We ran r2SCAN+rVV10 on InCaBa2Te5 in Cmc21 and found that its computed band gap E_g is 0.00 eV.

When the (110) surface of Nb2Ta2Ti in C2/m (8.7 Å film) is calculated with GGA-PBEsol, the computed band gap E_g is 0.00 eV.

When In5TlS6 in P21/m is calculated with HSE, the computed band gap E_g is 1.72 eV.

When WSnBaO6 in P312 is calculated with r2SCAN+D3(BJ)-ATM, the computed band gap E_g is 2.89 eV.

When Al4Na3KSi4O16 in P63 is calculated with HSE, the computed band gap E_g is 6.46 eV.

We ran HSE on Pu2LiS3 in Immm and found that its computed band gap E_g is 0.00 eV.

When Rb2SeI6 in Fm-3m is calculated with GGA-PBEsol, the computed band gap E_g is 0.52 eV.

We ran BLYP on ordered Cd0.25Zn0.75O in P-4m2 and found that its computed band gap E_g is 0.42 eV. As measured, Cd0.25Zn0.75O (alloy, P63mc) has a band gap of 2.46 eV (film, near-band-edge luminescence).

We ran r²SCAN on orthorhombic CaZrO3 in Pnma and found that its computed band gap E_g is 4.58 eV.

When C14H13NO4 in Pc is calculated with HSE, the computed band gap E_g is 3.69 eV.

We ran r2SCAN+rVV10 on PaTl2LiS4 in P2/m and found that its computed band gap E_g is 1.16 eV.

When SnAs4Se7 in P-3m1 (+2.4% uniaxial strain along [11-20], other dimensions held) is calculated with HSE, the computed band gap E_g is 0.37 eV.

When the (111) surface of ReRb2Br6 in Fm-3m (12.1 Å film) is calculated with HISS (remark: not the ground state), the computed band gap E_g is 3.69 eV.

We ran HSE on AlGaH4SeSBrCl5 in P1 and found that its computed band gap E_g is 5.22 eV.

We ran HSE on NO2 in Pnma and found that its computed band gap E_g is 3.03 eV.

We ran HSE on LiO in P-6m2 and found that its computed band gap E_g is 4.17 eV. Experiment gives LiO (P63/mmc) an optical gap of 3.0 eV (powder, 295 K, UV/Vis diffuse reflectance).

When In2Rb2Sb3 in P21/c is calculated with r2SCAN+rVV10, the computed band gap E_g is 1.17 eV.

We ran HSE on HgP2 in Pna21 (+0.75% uniaxial strain along [001]) and found that its computed band gap E_g is 1.95 eV.

We ran optB88-vdW on antiperovskite SnSc3C and found that its computed band gap E_g is 0.00 eV.

We ran HSE on GaMgAs in Cmcm and found that its computed band gap E_g is 0.00 eV.

When InPt in P63/mmc is calculated with r²SCAN, the computed band gap E_g is 0.00 eV.

When In2Pd12ZrHf in I4/mmm is calculated with HSE, the computed band gap E_g is 0.00 eV.

When ordered Cd0.25Zn0.75Se in Amm2 is calculated with GW (G₀W₀@r2SCAN), the computed band gap E_g is 2.28 eV. As measured, Cd0.25Zn0.75Se (alloy, F-43m) has a band gap of 2.46 eV (film, 15 K, photoluminescence).

We ran HSE on In4Te2S in P2/m and found that its computed band gap E_g is 0.38 eV.

We ran HSE on orthorhombic MgSiN2 (+2.25% biaxial strain in the (100) plane, other dimensions held) and found that its computed band gap E_g is 5.13 eV. In the lab, unstrained MgSiN2 (wurtzite-type superstructure, orthorhombic, Pna21) shows a band gap of 5.6 eV (powder, X-ray absorption and emission spectroscopy).

When ZrCuCsTe2S in Cmcm is calculated with HSE, the computed band gap E_g is 0.44 eV.

When RbIrO4 in C2/c is calculated with HSE, the computed band gap E_g is 1.88 eV.

When Be2BaCs2F8 in R-3m is calculated with HSE, the computed band gap E_g is 9.45 eV.

When Al2Cd2Se3Te2 in P-3m1 is calculated with DD-r2SCANH, the computed band gap E_g is 2.03 eV.

When C15H10MnO7 in C2/c is calculated with HSE, the computed band gap E_g is 2.59 eV.

We ran PBEsol-1/2 on zinc-blende InP in F-43m (on the r2SCAN+rVV10 structure) and found that its computed band gap E_g is 1.73 eV. In the lab, it shows a band gap of 1.42 eV (zincblende, 0 K).

When the (10-10) surface of Hf2ScN3 in P-3m1 (5.5 Å film) is calculated with GGA-PBEsol, the computed band gap E_g is 0.00 eV.